Calculated properties

In experiments on ZrPt3 (Pm-3m), the volume is 15.88 Å³/atom (diffraction). With LDA, we obtain for L12 ZrPt3 (space group Pm-3m) an atomic volume of 15.8 Å^3/atom.
With r2SCANh, we obtain for Ga26VN27 (space group Fm-3m) an atomic volume of 9.3 Å^3/atom.
With r2SCAN+U, we obtain for BaCrF5 (space group C2/c) an atomic volume of 17.5 Å^3/atom.
With r2SCAN, we obtain for BaYAuTe3 (space group P2_1/m) an atomic volume of 33.5 Å^3/atom.
Calculations on HgCrO4 (space group I41/amd) with r2SCAN+U yield an atomic volume of 13.5 Å^3/atom.
Calculations on Ni3Te4 (space group C2/m) with PBEsol yield an atomic volume of 19.6 Å^3/atom.
Calculations on K2NbO3F (space group I4mm) with PBEsol yield an atomic volume of 15.2 Å^3/atom.
Calculations on YNiC2 (space group Amm2) with r2SCAN yield an atomic volume of 12.1 Å^3/atom.